Simulation summary

VAlSr2O5 (Ima2) by r2SCAN+U => S_vib(50 K) 9.9 J/(mol K), S_vib(100 K) 42.3 J/(mol K), S_vib(200 K) 116.1 J/(mol K), S_vib(298 K) 179.1 J/(mol K), S_vib(600 K) 314.1 J/(mol K), S_vib(1000 K) 423.0 J/(mol K)
GaInNb (Cmcm) by PBEsol+DMFT => Sommerfeld constant 2.763 mJ/(mol K²)
AlNbO4 (P2/c) by DFT (r2SCAN) => mean coefficient of linear thermal expansion at T = 300 K 4.355 ×10⁻⁶ K⁻¹, mode-averaged Grüneisen parameter at T = 300 K 0.966, heat capacity C_p at 300 K 104.70 J/(mol K), entropy (298.15 K) 83.10 J/(mol K); vs experimental value: AlNbO4 (C2/m): heat capacity = 98.88 J/(mol K) (polycrystal, 273 K, DSC)
Zn3Rh4Ta2 (C2/m) by DFT (r2SCAN) => E_hull 61 meV atom⁻¹, cohesive energy E_c 5.21 eV/atom, electronic DOS g(E_F) 0.35 per eV per atom, Sommerfeld parameter γ from the bare DOS at E_F 7.38 mJ/(mol K²), theoretical density 12.36 g/cm³, formation enthalpy with spin-orbit coupling -0.536 eV/atom